Simulation summary

SrLaAgSe3 (C2/m, No. 12), +0.75% biaxial strain in the (010) plane by r2SCAN → cell volume per atom 28 A^3/atom
ScNi5 (F-43m, No. 216) by r2SCAN → cell volume per atom 12 A^3/atom; vs measured: ScNi5 (P6/mmm): volume 12.34 Å³/atom (diffraction)
Y3PtAg2 (P4/mmm, No. 123) by MACE-MPA-0 (machine-learned potential) → cell volume per atom 23 A^3/atom
SbO2 (C2/m) by HSE06+D3(BJ) → cell volume per atom 14 A^3/atom; vs measured: SbO2 (Pna21): volume 12.90 Å³/atom (diffraction)
Y3IrZn2Al3 (P-62m, No. 189) by PET-OMat-S (machine-learned potential) → cell volume per atom 20 A^3/atom
Ba5Hg2Sb4O2 (C2/m, No. 12) by r²SCAN+rVV10 → cell volume per atom 29 A^3/atom
BiNpF (C2/m, No. 12) by r2SCAN → cell volume per atom 25 A^3/atom
B2 PdAl (Pm-3m, No. 221) by MACE-MPA-0 (machine-learned potential) → cell volume per atom 14 A^3/atom
ordered Si0.5Ge0.5 (Imm2, No. 44), at 2 GPa by Tersoff (force field) → cell volume per atom 22 A^3/atom
Ca2Nb2O7 (C2/m), -1% biaxial strain in the (001) plane by r2SCAN → cell volume per atom 16 A^3/atom; vs measured: unstrained Ca2Nb2O7 (Pna21): volume 12.73 Å³/atom (293 K, diffraction)
dolomite (CaMg(CO3)2) by r²SCAN+D3 → cell volume per atom 11 A^3/atom; vs measured: volume 10.71 Å³/atom (diffraction)
rocksalt NpS by LDA → cell volume per atom 19 A^3/atom
Au7Sn (Fm-3m, No. 225) by WC → cell volume per atom 18 A^3/atom
Ga5N2AsSb2 (Cm, No. 8) by PET-MAD-S 1.6 (machine-learned potential) → cell volume per atom 19 A^3/atom
CuGa2Te4 (I-42m, No. 121), started as I-42m by r2SCAN → cell volume per atom 29 A^3/atom
Hf2N2Se (P63/mmc, No. 194), -0.8% biaxial strain in the (0001) plane by r2SCAN → cell volume per atom 15 A^3/atom